Calculated properties

According to r²SCAN+D3(BJ), C4H8N2O2Se (P-1) (remark: doubtful) has an effective mass of electrons of 3.81 m_e. According to r²SCAN+U, Cd2MnPuO6 (R-3) has a valence band edge splitting ΔE_v between spin channels of 0.96 eV and a conduction band edge splitting ΔE_c between spin channels of 0.83 eV. According to r2SCAN, Mg3Au2Ge (P4/mmm) has an absorptive part of the interband relative permittivity at 0.5 eV of 45, an absorptive part of the interband relative permittivity at 0.75 eV of 41, an absorptive part of the interband relative permittivity at 1 eV of 44, an absorptive part of the interband relative permittivity at 1.25 eV of 31, an absorptive part of the interband relative permittivity at 1.5 eV of 21 and an absorptive part of the interband relative permittivity at 2 eV of 7.5. At the HSE06 level, Mg2P2Se6 (C2/m) shows a computed monolayer energy gap of 3.02 eV. At the HSE12 level, HfAuAl (P63/mmc) shows a softest optical mode frequency at q = 0 (negative if unstable) of -127.9 cm⁻¹. At the r²SCAN+rVV10 level, C12H12Br2N4O3 (P21) shows a shortest H–O bond length of 1.00 Å, a shortest H–N bond length of 1.01 Å, a shortest C–H bond length of 1.08 Å, a shortest C–O bond length of 1.24 Å, a shortest C–N bond length of 1.35 Å and a first-neighbor distance r(C–C) of 1.38 Å. According to r2SCAN, TiTa2Nb2 (C2/m) has a V/N of 17.8 Å³ per atom. At the PBEsol level, Sc2RhZn (P4/mmm) shows a bulk modulus of 108 GPa. According to r2SCAN, Ti2MoCo (P4/mmm) has an absorptive part of the interband relative permittivity at 3 eV of 20 and an absorptive part of the interband relative permittivity at 5 eV of 11. At the r²SCAN+rVV10 level, C7H8O5 (C2/c) shows a V/N of 8.6 Å³ per atom. Measurements on C7H8O5 (C2/c) find a volume of 9.26 Å³/atom (diffraction). According to HSE06, Na2Ba3Cr4F20 (P21/c) has a computed energy gap of 5.48 eV. At the r2SCAN level, Ca3Pt4Si4 (Immm) shows a N(E_F) with SOC of 0.38 per eV per atom and a SOC-corrected cohesive energy of 5.14 eV/atom. At the r2SCAN level, Y2CoNi3Si4 (P-4m2) shows a resistivity–mean free path product along the worst axis of 26.1 ×10⁻¹⁶ Ω m². At the r²SCAN with spin–orbit coupling level, Na2LiVCl6 (R3) shows a spin contribution to the magnetization of 0.11 T. At the r2SCAN level, a randomly substituted solid solution of ZnTixGe1−xO3 (x = 0.75) (R-3) shows a formation energy from the elements of -2.42 eV/atom. According to r²SCAN+U and HSE06, ludwigite-type Ni2CoO2(BO3) has a static ε_r of 8.8.